Formula & Space group & Case & Functional & Remark & Result & observed \\
\hline
ilmenite-type MgSnO3 & R-3 & - & GGA-PBEsol & - & lowest optical phonon at the zone centre (negative if imaginary) 153.7 cm⁻¹; mean linear thermal expansion coefficient at 300 K 7.627 10⁻⁶/K; mean Grüneisen parameter at 300 K 1.241; heat capacity at constant pressure at 300 K 95.40 J/(mol K); entropy at 298.15 K 83.55 J/(mol K) & - \\
rock-salt HfB & - & - & GGA-PBEsol & - & mean linear thermal expansion coefficient at 300 K 5.940 10⁻⁶/K; mean Grüneisen parameter at 300 K 1.321; heat capacity at constant pressure at 300 K 41.14 J/(mol K); entropy at 298.15 K 47.02 J/(mol K) & - \\
NbAs (niobium arsenide) & I4₁md & - & GGA-PBEsol & - & lowest optical phonon at the zone centre (negative if imaginary) 150.2 cm⁻¹; mean linear thermal expansion coefficient at 300 K 6.192 10⁻⁶/K; mean Grüneisen parameter at 300 K 1.482; heat capacity at constant pressure at 300 K 45.94 J/(mol K); entropy at 298.15 K 53.62 J/(mol K) & heat capacity = 46.08 J/(mol K) (Weyl semimetal phase, single crystal, 300 K, thermal relaxation calorimetry) \\
YRu₂P₂ (yttrium ruthenium phosphide) & I4/mmm & - & PBEsol, quasi-harmonic to first order, at constant pressure, with the electrons' part, if any & - & heat capacity at constant pressure at 300 K by PBEsol 113.5 J/(mol K) & - \\
YHg & Pm-3m & - & PET-OMAD-S (machine-learned potential) & - & mean linear thermal expansion coefficient at 300 K 16.16 10⁻⁶/K; mean Grüneisen parameter at 300 K 1.964; heat capacity at constant pressure at 300 K 50.48 J/(mol K); entropy at 298.15 K 100.34 J/(mol K) & - \\
defect chalcopyrite CdIn₂Te₄ & I-4 & - & GGA-PBEsol & - & mean linear thermal expansion coefficient at 300 K 9.509 10⁻⁶/K; mean Grüneisen parameter at 300 K 0.635; heat capacity at constant pressure at 300 K 171.22 J/(mol K); entropy at 298.15 K 331.17 J/(mol K) & - \\
Y-Rh compound YRh₂ & Fd-3m & - & GGA-PBEsol & - & lowest optical phonon at the zone centre (negative if imaginary) 69.95 cm⁻¹; mean linear thermal expansion coefficient at 300 K 8.589 10⁻⁶/K; mean Grüneisen parameter at 300 K 1.905; heat capacity at constant pressure at 300 K 73.80 J/(mol K); entropy at 298.15 K 107.94 J/(mol K) & - \\
Sc₂S₃ (scandium sulfide) & Fddd & - & self-consistent phonons (a learned potential corrected by r2SCAN, on DFT's structure as the potential relaxed it when warm) & - & temperature from which it is stable by SCPH in a potential corrected to r2SCAN 0.0 K; static frequency of the softest mode that doubles the cell at 300 K by SCPH in a potential corrected to r2SCAN 50 cm⁻¹; static frequency of the lowest optical mode at Γ at 300 K by SCPH in a potential corrected to r2SCAN 80 cm⁻¹; lowest static frequency in the superlattice at 300 K by SCPH in a potential corrected to r2SCAN 50 cm⁻¹; vibrational entropy at 300 K by SCPH in a potential corrected to r2SCAN 128.0 J/(mol K); vibrational free energy at 300 K by SCPH in a potential corrected to r2SCAN 6.3 meV per atom & standard entropy = 29.5 cal/(mol K) (298 K) \\
ordered NaBr₀.₂₅Cl₀.₇₅ & Pm-3m & - & GGA-PBEsol & - & mean linear thermal expansion coefficient at 300 K 38.50 10⁻⁶/K; mean Grüneisen parameter at 300 K 1.677; heat capacity at constant pressure at 300 K 50.82 J/(mol K); entropy at 298.15 K 75.78 J/(mol K) & - \\
SrIrSi (strontium iridium silicide) & P2₁3 & - & PBEsol, harmonic, at constant volume & - & harmonic heat capacity at 298 K by PBEsol 69.3 J/(mol K) & - \\
RbAgAu₂Se₂ (rubidium silver gold selenide) & C2/m & element: Rb & r2SCAN+rVV10, harmonic, at constant volume & - & harmonic heat capacity at 298 K by r2SCAN 145.2 J/(mol K) & - \\
Na₂O (sodium oxide) & Fm-3m & 2.5 GPa & PET-OMAD-S (machine-learned potential) & - & lowest optical phonon at the zone centre (negative if imaginary) 253.0 cm⁻¹; mean linear thermal expansion coefficient at 300 K 25.79 10⁻⁶/K; mean Grüneisen parameter at 300 K 1.691; heat capacity at constant pressure at 300 K 68.67 J/(mol K); entropy at 298.15 K 72.00 J/(mol K) & Na2O (Fm-3m) at ambient pressure: heat capacity = 69.1 J/(mol K) (298 K), standard entropy = 72.8 J/(mol K) (298 K) \\
Li₇AlTa₂O₁₀ (lithium aluminum tantalum oxide) & P-1 & - & r2SCAN, harmonic & - & ratio of the lowest phonon gap's upper edge to its lower (1 if there is no gap) by r2SCAN 1; zero-point energy by r2SCAN 74.1 meV per atom; vibrational entropy at 298 K by r2SCAN 310 J/(mol K) & - \\
CsI₃ (cesium iodide) & R-3m & element: Cs & PBEsol, harmonic & - & ratio of the lowest phonon gap's upper edge to its lower (1 if there is no gap) by PBEsol 1.7; zero-point energy by PBEsol 10.8 meV per atom; vibrational entropy at 298 K by PBEsol 246.0 J/(mol K); harmonic heat capacity at 298 K by PBEsol 98.8 J/(mol K); mean frequency of Cs's vibrations by PBEsol 36 cm⁻¹; root-mean-square displacement of Cs along one axis at 298 K by PBEsol 0.270 Å & CsI3 (Pnma): standard entropy = 235.2 J/(mol K) (298.15 K, National Bureau of Standards evaluation of measurements) \\
GaPH₂Br₂ & Imm2 & - & a learned potential, harmonic, on a structure that the potential relaxed and DFT didn't & - & ratio of the lowest phonon gap's upper edge to its lower (1 if there is no gap) by a learned potential 1.5; zero-point energy by a learned potential 98.2 meV per atom; vibrational entropy at 298 K by a learned potential 176.4 J/(mol K) & - \\
BaZr(BO₃)₂ & R-3 & - & PET-OMAD, quasi-harmonic to first order, at constant pressure (on a structure that the potential relaxed and DFT didn't) & - & heat capacity at constant pressure at 300 K by a learned potential 170 J/(mol K) & - \\
Ta3BTe3 & P63/m & element: Te & a learned potential, harmonic, at constant volume, on a structure that the potential relaxed and DFT didn't & - & harmonic heat capacity at 298 K by a learned potential 161.0 J/(mol K) & - \\
hexagonal BaCoO₃ & - & double counting: following, kelvin: 600 & PBEsol+DMFT at 600 K & - & magnetic ions' share of the states at the poorer edge of the gap by DMFT, taken as 0 if there is no gap or a wide band sets it 0.0 %; electronic heat capacity coefficient by DMFT 50.5 mJ/(mol K²) & - \\
alpha-quartz SiO₂ & - & - & PET-OMAD-S (machine-learned potential) & doubtful: the k-mesh, or the interpolation on it, may be too coarse & mean linear thermal expansion coefficient at 300 K 5.425 10⁻⁶/K; thermal expansion coefficient across the c axis at 300 K 4.595 10⁻⁶/K; thermal expansion coefficient along the c axis at 300 K 7.085 10⁻⁶/K; mean Grüneisen parameter at 300 K 0.279; heat capacity at constant pressure at 300 K 45.69 J/(mol K); entropy at 298.15 K 44.64 J/(mol K) & linear thermal expansion coefficient = 14 10⁻⁶/K (quartz, 293 to 473 K), linear thermal expansion coefficient = 13.2 10⁻⁶/K (α-quartz, single crystal, in the basal plane), linear thermal expansion coefficient = 7.97 10⁻⁶/K (α-quartz, single crystal, along c), Grüneisen parameter = 0.667 (α-quartz, 293 K, from measured expansion, bulk modulus and heat capacity), heat capacity = 44.7 J/(mol K) (quartz, single crystal, 300 K), standard entropy = 42.1 J/(mol K) (quartz, 298 K) \\
Ti₂AlB₂ (titanium aluminum boride) & Cmmm & - & PBEsol, quasi-harmonic to first order, at constant pressure & - & heat capacity at constant pressure at 300 K by PBEsol 92.5 J/(mol K) & - \\
ordered CdSe₀.₇₅S₀.₂₅ & Cm & - & GGA-PBEsol & - & mean linear thermal expansion coefficient at 300 K 2.855 10⁻⁶/K; mean Grüneisen parameter at 300 K 0.321; heat capacity at constant pressure at 300 K 47.74 J/(mol K); entropy at 298.15 K 83.40 J/(mol K) & - \\
BaTa2O6 & P-31m & - & PBEsol, quasi-harmonic to first order, at constant pressure, with the electrons' part, if any & - & heat capacity at constant pressure at 300 K by PBEsol 173.7 J/(mol K) & - \\
MgNiAs (magnesium nickel arsenide) & F-43m & - & PET-OMAD-S (machine-learned potential) & - & lowest optical phonon at the zone centre (negative if imaginary) 182.7 cm⁻¹; mean linear thermal expansion coefficient at 300 K 14.46 10⁻⁶/K; mean Grüneisen parameter at 300 K 1.867; heat capacity at constant pressure at 300 K 70.89 J/(mol K); entropy at 298.15 K 90.90 J/(mol K) & - \\
Sr2PdC3 & P3m1 & - & PBEsol, harmonic & - & ratio of the lowest phonon gap's upper edge to its lower (1 if there is no gap) by PBEsol 1; zero-point energy by PBEsol 88.8 meV per atom; vibrational entropy at 298 K by PBEsol 163.2 J/(mol K) & - \\
PbSiGe₂ & P-4m2 & - & GGA-PBEsol & - & lowest optical phonon at the zone centre (negative if imaginary) 50.20 cm⁻¹; mean linear thermal expansion coefficient at 300 K 5.677 10⁻⁶/K; mean Grüneisen parameter at 300 K 0.641; heat capacity at constant pressure at 300 K 93.00 J/(mol K); entropy at 298.15 K 145.00 J/(mol K) & - \\
ZrOsSn & P-62m & element: Sn & PBEsol, harmonic & - & ratio of the lowest phonon gap's upper edge to its lower (1 if there is no gap) by PBEsol 1; zero-point energy by PBEsol 27.1 meV per atom; vibrational entropy at 298 K by PBEsol 108.3 J/(mol K); mean frequency of Sn's vibrations by PBEsol 157 cm⁻¹; mean force constant of Sn by PBEsol 191 N/m; root-mean-square displacement of Sn along one axis at 0 K by PBEsol 0.0326 Å & - \\
Ca₃SbN & Pm-3m & temperature: 300 & PET-MAD, anharmonic (SCPH), at 300 K, on a structure that the potential relaxed and DFT didn't & - & volume at 300 K by SCPH in a learned potential 23.07 Å³ per atom; vibrational entropy at 300 K by SCPH in a learned potential 152.5 J/(mol K) & volume = 22.87 Å³/atom (diffraction) \\
Sb₂S₃ & I-43d & - & r2SCAN, harmonic & - & ratio of the lowest phonon gap's upper edge to its lower (1 if there is no gap) by r2SCAN 1.35; zero-point energy by r2SCAN 31.6 meV per atom; vibrational entropy at 298 K by r2SCAN 199.0 J/(mol K) & Sb2S3 (phase not stated): standard entropy = 182 J/(mol K) (298 K, black form) \\
Hf-Mo-Al compound HfMoAl & Cmcm & - & r2SCAN, quasi-harmonic to first order, at constant pressure, with the electrons' part, if any & - & heat capacity at constant pressure at 300 K by r2SCAN 70.8 J/(mol K) & - \\
cubic Mg₂Si & - & - & PET-OMAD-S (machine-learned potential) & - & mean linear thermal expansion coefficient at 300 K 13.40 10⁻⁶/K; mean Grüneisen parameter at 300 K 1.180; heat capacity at constant pressure at 300 K 68.55 J/(mol K); entropy at 298.15 K 77.16 J/(mol K) & linear thermal expansion coefficient = 14.8 10⁻⁶/K (CaF2 type), Grüneisen parameter = 1.17 (polycrystal, 295 K, macroscopic value from thermal expansion and calorimetry), heat capacity = 68.43 J/(mol K) (298.15 K, calorimetry), standard entropy = 18 cal/(mol K) (298 K) \\
Ta-Cu-Ga compound TaCu₂Ga & Fm-3m & - & GGA-PBEsol & - & lowest optical phonon at the zone centre (negative if imaginary) 151.5 cm⁻¹; mean linear thermal expansion coefficient at 300 K 12.55 10⁻⁶/K; mean Grüneisen parameter at 300 K 2.250; heat capacity at constant pressure at 300 K 99.40 J/(mol K); entropy at 298.15 K 156.96 J/(mol K) & - \\
diamond-cubic Ge & Fd-3m & - & PET-OMAD-S (machine-learned potential) & - & mean linear thermal expansion coefficient at 300 K 5.950 10⁻⁶/K; mean Grüneisen parameter at 300 K 0.669; heat capacity at constant pressure at 300 K 23.26 J/(mol K); entropy at 298.15 K 32.88 J/(mol K) & linear thermal expansion coefficient = 5.75 10⁻⁶/K (diamond), Grüneisen parameter = 0.8 (thermal Grüneisen parameter), heat capacity = 23.4 J/(mol K) (293 K, listed as c_v), standard entropy = 31 J/(mol K) (298 K) \\